Calculated properties

## rhombohedral Bi2Te3(0001) covered by cubic TlBr(110)
r2SCAN+rVV10 with HSE06 band edges results
VBM of TlBr relative to Bi2Te3: -0.389 eV
CBM of TlBr relative to Bi2Te3: 1.20 eV

## TiP (I41md), spin polarization neglected
r2SCAN results
atomic volume: 15.6 Å3/atom

## Ir3Ca2O9 (Im-3)
r2SCAN results
electron occupation of the 5d subshell per iridium atom: 6.5
barycentre of the filled part of the Ir 5d band referenced to the Fermi energy: -4.08 eV
electron occupation of the 2p subshell per oxygen atom: 4.9
barycentre of the filled part of the O 2p band referenced to the Fermi energy: -4.44 eV

## ZnRh2Mn (Fm-3m)
r2SCAN results
unscreened plasma energy of the conduction electrons: 4.31 eV
plasmonic figure of merit −ε′/ε″ at 633 nm: 0.04
opaque-surface solar absorptance α_sol: 39 %
luminous transmittance T_lum for a 10 nm thin film: 22 %
mean imaginary dielectric constant ε₂ due to interband transitions at wavelengths of 800 to 2500 nm: 46

## NbSrNO2 (I4cm), uniaxial [110] strain of +0.5%
HSE06 results
calculated minimum direct band gap: 2.897 eV
E_strained − E_unstrained: 0.260 meV per atom
axial stress under uniaxial loading (tensile positive): 1.238 GPa
lab value: unstrained NbSrNO2 (alloy, I4/mcm): band gap 1.9 eV (optical absorption edge)

## Ni2Mn3Fe(PO4)6 (P1)
r2SCAN+U results
incompressibility: 150 GPa

## Ir(001) on Al2O3(11−20) (corundum structure)
r2SCAN+rVV10 results
remark: this method failed a lab check: a work of adhesion's change between two substrates
work of separation W_sep: 1.96 J m-2
interfacial work of adhesion (bounded above by 2γ of the metal): 1.96 J m-2
wetting angle θ: 117 °

## PdBaSb3 (Cmcm)
r2SCAN+rVV10 results
density of states at the Fermi level with spin-orbit coupling: 0.40 per eV per atom

## Cu2Ca3O5 (Immm), Ca 2p3/2 level
HSE06 results
VBM-referenced binding energy (BE): 343.23 eV

## ordered In0.5GaAl0.5S3 (C2/c), holes
HSE06 with spin–orbit coupling results
thermopower at room temperature for a doping level of 1e+18 cm⁻³: 657 μV/K
thermopower at room temperature for a doping level of 1e+19 cm⁻³: 460 μV/K
thermopower at room temperature for a doping level of 1e+20 cm⁻³: 266 μV/K
thermopower at room temperature for a doping level of 1e+21 cm⁻³: 90 μV/K

## RhCoFe2 (P4/mmm)
r2SCAN results
electron occupation of the 3d subshell per iron atom: 6.5
barycentre of the filled part of the Fe 3d band referenced to the Fermi energy: -3.83 eV
electron occupation of the 3d subshell per cobalt atom: 7.8
barycentre of the filled part of the Co 3d band referenced to the Fermi energy: -3.08 eV
electron occupation of the 4d subshell per rhodium atom: 8.4
barycentre of the filled part of the Rh 4d band referenced to the Fermi energy: -3.33 eV

## NdPS4 (I41/acd)
r2SCAN results
incompressibility: 40 GPa

## ordered BeCd0.5Hg0.5Se2 (I-42m)
mTASK results
calculated energy gap: 2.43 eV

## GaBe2CuS4 (I-42m), CB electrons
r2SCAN with spin–orbit coupling results
peak τ-scaled power factor σS²/τ at room temperature: 9.8 ×10¹⁰ W/(m K² s)
peak τ-scaled power factor σS²/τ at 600 K: 34 ×10¹⁰ W/(m K² s)
peak τ-scaled power factor σS²/τ at 900 K: 64 ×10¹⁰ W/(m K² s)

## Pd2Si3 (P63/mmc)
r2SCAN results
CIELAB lightness L*: 73
CIELAB a*: 5
CIE b*: -1
CIELAB chroma C*: 5

## Zn4Cu3Pt2 (C2/m)
r2SCAN results
remark: metallic, and in good metals electrons carry most of the heat
ratio of bulk to shear moduli (K/G): 3.19
speed of longitudinal sound waves: 4.43 km s⁻¹
speed of sound (transverse waves): 2.08 km s⁻¹
Debye-averaged speed of sound: 2.34 km s⁻¹
Debye temperature θ_D: 295 K
glass limit of κ_lat: 0.86 W m-1 K-1